Simulation summary

tetragonal Ga2Ba4Te2S5 (P4/mbm); r2SCAN+rVV10; Ba-projected mean phonon frequency 87 cm-1; Ga-projected mean phonon frequency 174 cm-1; Te-projected mean phonon frequency 102 cm-1; S-projected mean phonon frequency 208 cm-1
tetragonal Cu2AgSbSe4 (I-42m); r2SCAN; average phonon wavenumber 125 cm-1; Debye temperature from the mean phonon frequency 241 K; maximum phonon gap width Δω_max 20 cm-1; vibrational zero-point energy 23.3 meV/atom; c_v at 298 K 0.286 J/(g K)
triclinic CuCd2P2O8 (P-1); r2SCAN; Cu-projected mean phonon frequency 216 cm-1; Cd-projected mean phonon frequency 123 cm-1; P-projected mean phonon frequency 630 cm-1; O-projected mean phonon frequency 507 cm-1
trigonal Al2MgSi2 (P-3m1); r2SCAN; average phonon wavenumber 244 cm-1; Debye temperature from the mean phonon frequency 469 K; maximum phonon gap width Δω_max 15 cm-1; vibrational zero-point energy 45.4 meV/atom; c_v at 298 K 0.815 J/(g K)
orthorhombic AlLi3SiO5 (Pna21); r2SCAN; Li-projected mean phonon frequency 420 cm-1; Al-projected mean phonon frequency 483 cm-1; Si-projected mean phonon frequency 587 cm-1; O-projected mean phonon frequency 501 cm-1
orthorhombic MgCaSrSbP (Cmc21); r2SCAN+rVV10; Sr-projected mean phonon frequency 106 cm-1; Ca-projected mean phonon frequency 170 cm-1; Mg-projected mean phonon frequency 236 cm-1; Sb-projected mean phonon frequency 107 cm-1; P-projected mean phonon frequency 222 cm-1
ilmenite-type NiMnO3 (R-3); r2SCAN+U; Ni-projected mean phonon frequency 229 cm-1; Mn-projected mean phonon frequency 349 cm-1; O-projected mean phonon frequency 494 cm-1
monoclinic SnHfCa2O6 (P21/c); r2SCAN; Ca-projected mean phonon frequency 211 cm-1; Hf-projected mean phonon frequency 166 cm-1; Sn-projected mean phonon frequency 221 cm-1; O-projected mean phonon frequency 418 cm-1
monoclinic GeB2F8 (C2); r2SCAN+rVV10; Ge-projected mean phonon frequency 133 cm-1; B-projected mean phonon frequency 883 cm-1; F-projected mean phonon frequency 355 cm-1
monoclinic Mg2CuO3 (C2/m); r2SCAN; Cu-projected mean phonon frequency 205 cm-1; Mg-projected mean phonon frequency 339 cm-1; O-projected mean phonon frequency 423 cm-1
CaCo2Ga3 (Cmcm); r2SCAN; Ca-projected mean phonon frequency 151 cm-1; Co-projected mean phonon frequency 192 cm-1; Ga-projected mean phonon frequency 161 cm-1
α-molybdic anhydride (Pnma); r2SCAN+rVV10; Mo-projected mean phonon frequency 276 cm-1; O-projected mean phonon frequency 459 cm-1
tetragonal AlYb2Si2 (P4/mbm); r2SCAN; Yb-projected mean phonon frequency 99 cm-1; Al-projected mean phonon frequency 206 cm-1; Si-projected mean phonon frequency 270 cm-1
orthorhombic AlScSr2O5 (Ima2); r2SCAN; Sr-projected mean phonon frequency 134 cm-1; Sc-projected mean phonon frequency 302 cm-1; Al-projected mean phonon frequency 481 cm-1; O-projected mean phonon frequency 403 cm-1
tetragonal Sc2Ba2O5 (P4/mmm); r2SCAN; Ba-projected mean phonon frequency 99 cm-1; Sc-projected mean phonon frequency 303 cm-1; O-projected mean phonon frequency 346 cm-1
InSbTe3 (R3m); r2SCAN+rVV10; In-projected mean phonon frequency 95 cm-1; Sb-projected mean phonon frequency 92 cm-1; Te-projected mean phonon frequency 91 cm-1
cubic Mo2ZnO4 (Fd-3m); r2SCAN+U; Zn-projected mean phonon frequency 182 cm-1; Mo-projected mean phonon frequency 220 cm-1; O-projected mean phonon frequency 459 cm-1
tetragonal ordered ZnSn0.5Si0.5N2 (I-4); r2SCAN; Zn-projected mean phonon frequency 183 cm-1; Sn-projected mean phonon frequency 195 cm-1; Si-projected mean phonon frequency 510 cm-1; N-projected mean phonon frequency 587 cm-1
monoclinic aluminum orthoniobate (C2/m); r2SCAN; Al-projected mean phonon frequency 393 cm-1; Nb-projected mean phonon frequency 280 cm-1; O-projected mean phonon frequency 477 cm-1
orthorhombic BiCa3O3Cl3 (Pnma); r2SCAN; Ca-projected mean phonon frequency 194 cm-1; Bi-projected mean phonon frequency 113 cm-1; O-projected mean phonon frequency 401 cm-1; Cl-projected mean phonon frequency 141 cm-1
tetragonal TaRhNiO6 (P42nm); r2SCAN+U; Ni-projected mean phonon frequency 233 cm-1; Rh-projected mean phonon frequency 271 cm-1; Ta-projected mean phonon frequency 135 cm-1; O-projected mean phonon frequency 454 cm-1
tetragonal InZn2AgTe4 (I-42m); r2SCAN+rVV10; Ag-projected mean phonon frequency 84 cm-1; Zn-projected mean phonon frequency 133 cm-1; In-projected mean phonon frequency 119 cm-1; Te-projected mean phonon frequency 113 cm-1
AgCu3F6 (C2/m); r2SCAN; Ag-projected mean phonon frequency 74 cm-1; Cu-projected mean phonon frequency 182 cm-1; F-projected mean phonon frequency 247 cm-1
LaNiO3 (R-3c); r2SCAN+U; average phonon wavenumber 296 cm-1; Debye temperature from the mean phonon frequency 567 K; maximum phonon gap width Δω_max 0 cm-1; vibrational zero-point energy 55.0 meV/atom; c_v at 298 K 0.420 J/(g K); vs measured: Debye temperature 373 K (rhombohedral perovskite, calorimetric, low-temperature specific heat)
triclinic MnCa2N3 (P-1); r2SCAN; Ca-projected mean phonon frequency 201 cm-1; Mn-projected mean phonon frequency 347 cm-1; N-projected mean phonon frequency 463 cm-1
monoclinic ZrCu2Sr2Se5 (C2/m); r2SCAN; average phonon wavenumber 127 cm-1; Debye temperature from the mean phonon frequency 243 K; maximum phonon gap width Δω_max 0 cm-1; vibrational zero-point energy 23.6 meV/atom; c_v at 298 K 0.305 J/(g K)
β-brass (ZnCu); r2SCAN; Cu-projected mean phonon frequency 143 cm-1; Zn-projected mean phonon frequency 155 cm-1
orthorhombic PtCuO2 (Pmna); r2SCAN; Cu-projected mean phonon frequency 207 cm-1; Pt-projected mean phonon frequency 157 cm-1; O-projected mean phonon frequency 514 cm-1
tetragonal La3Si6N11 (P4bm); r2SCAN; La-projected mean phonon frequency 137 cm-1; Si-projected mean phonon frequency 531 cm-1; N-projected mean phonon frequency 594 cm-1
rhombohedral Ba2SrB2O6 (R-3m); r2SCAN; Ba-projected mean phonon frequency 99 cm-1; Sr-projected mean phonon frequency 157 cm-1; B-projected mean phonon frequency 881 cm-1; O-projected mean phonon frequency 434 cm-1
monoclinic PtP2S6 (C2); r2SCAN+rVV10; Pt-projected mean phonon frequency 135 cm-1; P-projected mean phonon frequency 413 cm-1; S-projected mean phonon frequency 264 cm-1
trigonal PdBiSbO6 (P-31c); r2SCAN; Bi-projected mean phonon frequency 92 cm-1; Pd-projected mean phonon frequency 269 cm-1; Sb-projected mean phonon frequency 231 cm-1; O-projected mean phonon frequency 440 cm-1